DFT results

Task: estimate the HSE06 + spin-orbit coupling result for p-type transport in Cs2F6Hf (P-3m1) (remark: The holes are so heavy that they may hop rather than move in bands, which the calculation assumes).
Answer: (S²σ/τ)_max at T = 300 K 8.6 ×10¹⁰ W/(m K² s), (S²σ/τ)_max at T = 600 K 10 ×10¹⁰ W/(m K² s) and (S²σ/τ)_max at T = 900 K 9.5 ×10¹⁰ W/(m K² s)

Q: What does DFT-r2SCAN give for FePd3 (P63/mmc)?
A: The volume-normalised absorption cross-section of a small spherical particle in water over 400–700 nm is 12 μm²/μm³ and the volume-normalised absorption cross-section of a small spherical particle in water over 700–1350 nm is 3.5 μm²/μm³.

Task: estimate the DFT-HSE06 result for Al3Co4Si (P4/mmm) (remark: doubtful).
Answer: heat of formation -0.5 eV atom⁻¹

Q: What does DFT-r2SCAN give for Ge2La6NiS14 (P3) (600 K)?
A: The phonon frequency below which 50% of the heat is carried is 35 cm⁻¹ and the phonon frequency below which 90% of the heat is carried is 66 cm⁻¹.

Task: estimate the DFT-r2SCAN result for O8SrTe3 (P42/m).
Answer: position of the strongest Raman peak 723 cm⁻¹, integrated intensity of the strongest Raman line as a percentage of the total 33, Raman efficiency (strongest line) 780 ×10⁻⁹ per cm per sr, Raman scattering efficiency dS/dΩ summed over all modes 2300 ×10⁻⁹ per cm per sr and isotropic average of the electronic dielectric tensor 4.71

Task: estimate the DFT-r2SCAN result for NSb2Sc4 (I4/mmm).
Answer: net magnetic moment μ 0.2 μB/atom

Task: estimate the r2SCAN + spin-orbit coupling result for Co15La2Mn2 (R-3m).
Answer: magnetic hardness parameter κ 0.83, theoretical limit of the magnetic energy product (BH)_max 415 kJ/m³ and spin magnetization μ₀M 1.44 T

Q: What does DFT-r2SCAN give for Ba8Ga4HfTiTe2O24 (R-3m)?
A: The electronic dielectric permittivity εel (r2SCAN meta-GGA) is 4.26.

Task: estimate the DFT-r2SCAN result for MoO4RbTl (P21/m).
Answer: dNN(Mo–O) 1.75 angstrom, dNN(Tl–O) 2.59 angstrom and dNN(Rb–O) 2.85 angstrom

Q: What does r2SCAN+rVV10 and r2SCAN give for AlPS4 (I222)?
A: The largest longitudinal piezoelectric stress constant is 0.04 C m⁻², the magnitude of dh is 0.0 pC/N, the maximum piezoelectric coupling k² for the thickness mode is 0.2 %, the largest thickness-shear coupling k² is 1.3 %, the maximum effective transverse piezoelectric coefficient e31,f is 0.12 C m⁻² and the maximum thin-film energy harvesting figure of merit is 0.43 GPa.

Q: What does r2SCAN+rVV10 give for the tetragonal YB4 (001)/orthorhombic Nb2B3 (010) interface?
A: The interface separation energy is 4.82 J m-2, the smallest cross-interface atomic separation is 1.73 angstrom and the contact potential difference Φ(YB4) − Φ(Nb2B3) is 0.57 eV.

Task: estimate the DFT-HSE06 result for non-crystalline SrO–SiO2–Al2O3 (48.6 mol% SrO, 40.9 mol% SiO2, 10.5 mol% Al2O3) (remark: a learned potential made the glass).
Answer: computed band gap (tail states included) 5.300 eV

Task: estimate the r2SCAN+rVV10 with HSE06 band edges result for interstitial Ta (Ta_i) in TeZn (F-43m).
Answer: zero-phonon line (ZPL) for hole capture at q = +1 1.25 eV, structural relaxation energy after a defect of charge +1 captures a hole 0.25 eV, avg. phonon energy (h⁺ capture at q = +1) 17 meV, Huang–Rhys factor (lower bound) for hole capture in the +1 charge state 14.9, classical barrier ΔEb for non-radiative hole capture in the +1 charge state 1.00 eV and emission peak energy for radiative hole capture in charge state +1 1.00 eV

Q: What does r2SCAN+rVV10 give for Cl4I3Nb3S (P3m1)?
A: The energy above hull (E_hull) is 34 meV per atom, the crystal binding energy relative to isolated atoms is 4.25 eV atom⁻¹, the ρ is 4.81 g cm⁻³ and the formation energy with SOC is -1.241 eV atom⁻¹.

Q: What does DFT-r2SCAN give for tetragonal Si2W?
A: The shortest Si–Si distance is 2.58 angstrom and the dNN(W–Si) is 2.61 angstrom.

Task: estimate the r2SCAN with HSE06 band edges result for an In dopant on a Zn site (In_Zn) in Al2S4Zn (Fd-3m) (in the growth environment that most promotes this defect).
Answer: E_f(q = +1, EF = E_VBM) -1.72 eV, E_f(q = 0, EF = E_VBM) 1.43 eV and E_f(q = -1, EF = E_VBM) 4.37 eV

Q: What does r2SCAN+rVV10 give for Hf4MgTe8 (R-3m)?
A: The DOS at EF with SOC is 0.39 per eV per atom.

Task: estimate the r2SCAN+rVV10 result for In5P3S3 (Pmm2).
Answer: dNN(In–S) 2.40 angstrom and dNN(In–P) 2.52 angstrom

Q: What does DFT-HSE06 give for CuAlBrCl3 (P1)?
A: The computed direct band gap is 4.57 eV and the computed Eg^SOC is 4.48 eV.
Experiment gives CuAlBrCl3 (alloy, P-42c) an optical gap of 4.39 eV (diffuse reflectance onset).

Q: What does DFT-r2SCAN give for Cu2Pt5W (I4/mmm)?
A: The average volume of tungsten atoms by Bader partitioning is 12.4 Å^3, the average volume of platinum atoms by Bader partitioning is 16.3 Å^3 and the average volume of copper atoms by Bader partitioning is 10.5 Å^3.

Q: What does DFT-r2SCAN give for AuPdZr2 (P4/mmm)?
A: The computed bandgap energy is 0.0 eV.

Q: What does HSE06+D3 give for C12GeSi11 (R3m)?
A: The heat of formation is -0.3 eV atom⁻¹.

Task: estimate the DFT-r2SCAN result for Au7Ga12Sr2 (P-3).
Answer: atomic volume 20 Å³ per atom

Task: estimate the r2SCAN+rVV10 result for the orthorhombic inverse perovskite Sr3SiO (100)/cubic TiPtGe (110) interface.
Answer: interface separation energy 1.60 J m-2 and smallest cross-interface atomic separation 2.52 angstrom

Q: What does DFT-r2SCAN give for Ca2Si5Sr2Zn3 (P-6m2)?
A: The DOS(EF) is 0.21 per eV per atom.

Q: What does DFT-r2SCAN give for SrIn (I4/mmm)?
A: The bare intraband plasma frequency ħω_p is 3.42 eV, the minimum unscreened ħω_p over polarizations is 2.55 eV, the position of the lowest plasmon resonance is 10.32 eV, the plasmonic quality factor −ε1/ε2 at 633 nm is 0.41, the solar-weighted absorptance of an optically thick sample is 39 % and the luminous transmittance T_lum for a 10 nm thin film is 32 %.

Task: estimate the DFT-r2SCAN result for Nb2Ru3Sn2 (R3m) (600 K).
Answer: frequency below which phonons contribute 50% of κL in 100 nm grains 87 cm⁻¹ and frequency below which phonons contribute 90% of κL in 100 nm grains 187 cm⁻¹

Q: What does DFT-r2SCAN give for NiPt3 (C2/m) (remark: metallic, and in good metals electrons carry most of the heat)?
A: The ratio of bulk to shear moduli (K/G) is 2.86, the speed of sound (longitudinal) is 4.39 km/s, the speed of sound (transverse waves) is 2.14 km/s, the average acoustic velocity is 2.41 km/s, the Debye temperature is 294 K and the lower limit of lattice thermal conductivity is 0.82 W/m·K.

Q: What does DFT-r2SCAN give for DyLiO2 (P21/c)?
A: The lithium electric field gradient (Vzz) is 0.37 ×10²¹ V/m², the asymmetry parameter of the electric field gradient at Li is 0.85, the abs(CQ) for Li is 0.358 MHz and the Li NQR frequency ν_NQR (highest line) is 0.199 MHz.

Q: What does DFT-HSE06 give for the (010) β-CO2Rb surface (film thickness 11.3 Å) (remark: doubtful: it includes the strain energy of another functional's geometry)?
A: The surface energy γ is 1.6 J m-2.

Task: estimate the DFT-PBEsol result for Co2Hf3Ni2Si5 (Pmm2) (under 12 GPa).
Answer: computed bandgap energy 0.0 eV

Task: estimate the DFT-HSE06 result for Sc on Ba's site in BaAgScSe3 (P21/m).
Answer: charge-state transition level (0/+) referenced to the VBM 1.39 eV and charge-state transition level (0/+) under the CBM 0.03 eV